Calculated properties

compound & space group & case & theory & remark & result & experiment \\
\hline
K4HfTe3Cl2 & C2/m, monoclinic & - & r2SCAN+rVV10 & - & net spin moment 0.00 μB per atom & - \\
Ti2RuCu & P4mm & - & DFT (PBE) & doubtful: the average over energy may be far from the value at the Fermi level itself, and can even change the other way & DOS near EF (about ±0.2 eV) 0.919 states/eV per atom & - \\
LaB6 & Pm-3m, cubic & uniaxially strained by +3% along [001], zero transverse strain & SevenNet-0 (machine-learned potential) & - & ΔE vs. the undeformed cell 8.783 meV per atom; uniaxial stress (tension positive) 8.996 GPa & - \\
gray As & R-3m, rhombohedral & uniaxial strain ε = +2.4% along [1-100] & DFT-LDA & - & computed VBM–CBM gap 0.00 eV & unstrained As (amorphous): band gap 1.18 eV (300 K) \\
AuIn2 & Fm-3m, cubic & biaxial ε∥ = +3%, (111) plane & DFT (PBE) & - & mean atomic volume 25.9 Å³/atom & unstrained AuIn2 (Fm-3m): volume 22.91 Å³/atom (diffraction) \\
Rh3InSnSb & P-6, hexagonal & - & DFT (r2SCAN) & - & net spin moment 0.00 μB per atom & - \\
Li2CaGeO4 & I-42m, tetragonal & biaxial ε∥ = +1.5%, (001) plane & DFT (PBEsol) & - & mean atomic volume 10.9 Å³/atom & unstrained Li2CaGeO4 (I-42m): volume 10.89 Å³/atom (diffraction) \\
Ti4InC3 & R-3m, rhombohedral & - & DFT (r2SCAN) & - & mean atomic volume 12.6 Å³/atom & - \\
MnCo3Ge2 & Immm, orthorhombic & - & DFT (r2SCAN) & - & largest site-resolved magnetic moment 3.37 μ_B; saturation magnetisation μ_0M_s 1.02 T; abs(P(EF)) 54 %; energy by which FM order is favored over the best competing order 92 meV per magnetic atom & - \\
AgYS2 & R-3m & - & DFT (r2SCAN) & - & ε(0) 25.2 & - \\
rhombohedral Sb2Se3 & R-3m, rhombohedral & 2D form, thickness of 2 layers & PBE+D4 & - & energy of cleavage 0.40 J/m² & - \\
layered hexagonal MgMoN2 & - & biaxial ε∥ = -1%, (0001) plane & DFT (PBEsol) & without LO-TO splitting & highest Γ-point phonon frequency 794 cm^-1 & - \\
NaPb2SbTe4 & Cm, monoclinic & - & r2SCAN+rVV10 & - & ε(0) 155.0 & - \\
CsCaH3 & Pm-3m, cubic & - & DFT (PBEsol) & - & ν (Hill average) 0.178; polycrystalline longitudinal sound velocity 4.112 km/s; polycrystalline transverse sound velocity 2.574 km/s; Debye temperature from elastic constants 318.1 K & - \\
Be4AlAsSe4 & I-4, tetragonal & - & r2SCAN+rVV10 & - & net spin moment 0.00 μB per atom & - \\
BaOs2O6 & P-31m, trigonal & - & DFT (r2SCAN) & - & net spin moment 0.22 μB per atom & - \\
ordered Ge0.5Si0.5O2 & I-4, tetragonal & - & DFT (PBEsol) & doubtful & reciprocal of the direction-averaged inverse hole effective mass 5.428 m0 & - \\
ThTiO4 & P21/c, monoclinic & - & DFT (r2SCAN) & - & ρ 7.56 g cm⁻³; E_compound − E_competing phases 38 meV per atom; crystal binding energy relative to isolated atoms 7.37 eV atom⁻¹ & - \\
(001)-oriented Ac2SbTe surface & P4/mmm, tetragonal & - & RPBE & - & RPBE adsorption energy of H 0.06 eV; RPBE Ead(CO) -0.34 eV; H adsorption energy minus CO adsorption energy (RPBE) 0.40 eV & - \\
YTiNbO6 & P21/c, monoclinic & - & DFT-LDA & - & ρ 5.34 g cm⁻³ & - \\
GdCo3Ni2 & P6/mmm, hexagonal & - & DFT (r2SCAN) & - & computed VBM–CBM gap 0.00 eV & - \\
BiH3F6 & R3, rhombohedral & - & hybrid DFT (HSE06) & - & ΔHf -1.96 eV atom⁻¹ & - \\
ReOs & Pmma & - & DFT (PBE) & - & ρ 21.44 g cm⁻³; crystal binding energy relative to isolated atoms 8.22 eV atom⁻¹; D(EF) 0.69 per eV per atom & - \\
Ag3Mg2F7 & I4/mmm, tetragonal & - & DFT (r2SCAN) & - & ρ 5.52 g cm⁻³; E_compound − E_competing phases 24 meV per atom; crystal binding energy relative to isolated atoms 3.99 eV atom⁻¹ & - \\
Th2RuGe2 & C2/m, monoclinic & - & DFT (r2SCAN) & - & ΔHf -0.77 eV atom⁻¹ & - \\
SmAg4In & F-43m, cubic & compare: mixture & DFT (PBEsol) & 4f levels left out & volume V from the PBE functional revised for solids (PBEsol) 19.70 Å³/atom; formation energy calculated with the PBEsol functional -0.277 eV atom⁻¹ & - \\
ZnTe & Pa-3, cubic & - & DFT (PBE) & - & mean atomic volume 27.2 Å³/atom & ZnTe (F-43m): volume 28.22 Å³/atom (diffraction) \\
InSb-I & - & - & DFT (PBEsol) & - & theoretical Vickers hardness (Hv, empirical model) 3.122 GPa; polycrystalline longitudinal sound velocity 3.518 km/s; polycrystalline transverse sound velocity 1.910 km/s; Debye temperature from elastic constants 194.6 K & Knoop hardness 2.19 GPa (zincblende, 300 K), longitudinal speed of sound 3.66 km/s (298 K), transverse speed of sound 1.91 km/s (293 K), Debye temperature 203 K \\
RbKLuF5 & C2/m, monoclinic & - & r2SCAN+rVV10 & - & net spin moment 0.00 μB per atom & - \\
SrCa2I6 & P312, trigonal & - & r2SCAN+rVV10 & - & computed VBM–CBM gap 3.95 eV & - \\
LiIr3CuZn & P-6, hexagonal & - & DFT (PBE) & - & mean atomic volume 13.7 Å³/atom & - \\
GaAl2P2Sb & Imm2, orthorhombic & - & GW (G₀W₀@PBE) & - & computed VBM–CBM gap 1.48 eV & - \\